First-principles data

We ran DFT (PBEsol) on AlAs₃Ga₂ (Imm2, #44) and found that its lowest q = 0 optical phonon frequency ν_opt (minus sign if imaginary) is 73.87 cm^-1, its mean phonon thermal conductivity κ_ph at a temperature of 300 K is 30.74 W/m-K and its average lattice thermal conductivity of the isotopically pure crystal at 300 K is 31.15 W/m-K.

We ran r2SCAN meta-GGA on Ba3Dy4O9 (P-62c) and found that its average volume per atom is 17.0 Å3/atom. As measured, Ba3Dy4O9 (R3) has a volume of 17.13 Å³/atom (diffraction).